Calculated properties

crystal  symmetry  case  theory  remark  result  measured
ZnHgSSe  R3m  biaxial ε∥ = -0.5%, (0001) plane  DFT (PBEsol)  -  total energy per atom referenced to zero strain 0.526 meV per atom; average in-plane stress (tensile positive) -0.531 GPa  -
Cs6O2Te  P31m  -  r2SCAN+rVV10  without LO-TO splitting  highest Γ-point phonon frequency 293 cm-1  -
K3Nb(O2)4  I-42m  -  r2SCAN meta-GGA  -  optical permittivity ε_opt 2.66; min ω_opt(Γ) 44 cm-1; maximum phonon frequency ω_max at Γ (with NAC) 911 cm-1; average polar-mode frequency ⟨ω⟩ 56 cm-1  -
Ba2NH  R-3m  +1% biaxial strain in the (0001) plane  DFT (PBEsol)  -  unit cell dimension a 4.007 Å; lattice constant c 20.29 Å; theoretical density 5.114 g/cm³; avg. NN distance rNN 2.810 Å; shortest N–neighbor distance in the first coordination shell 2.751 Å; longest N–X distance (X = first-shell neighbor) 2.751 Å  unstrained Ba2NH (R-3m): a = 4.026, c = 20.493 Å (293 K, diffraction)